Calculated properties

Calculations on HfTiGe2Si2 in F222 with PBE yield a volume of 16.2 Å³/atom. Calculations on Hf2Ge in I4/mcm (+2.4% biaxial strain in the (001) plane) with PBEsol (remark: doubtful) yield a resistivity from phonons at 300 K (in the basal plane) of 46.26 μΩ cm, a resistivity from phonons at 300 K (along c) of 16.41 μΩ cm, an electron-phonon coupling constant λ of 0.298 and an electrons' mean free path at 300 K of 8.417 nm. Experiment gives unstrained Hf2Ge (I4/mcm) a resistivity of 40 μΩ cm (polycrystal, 293 K, four-probe).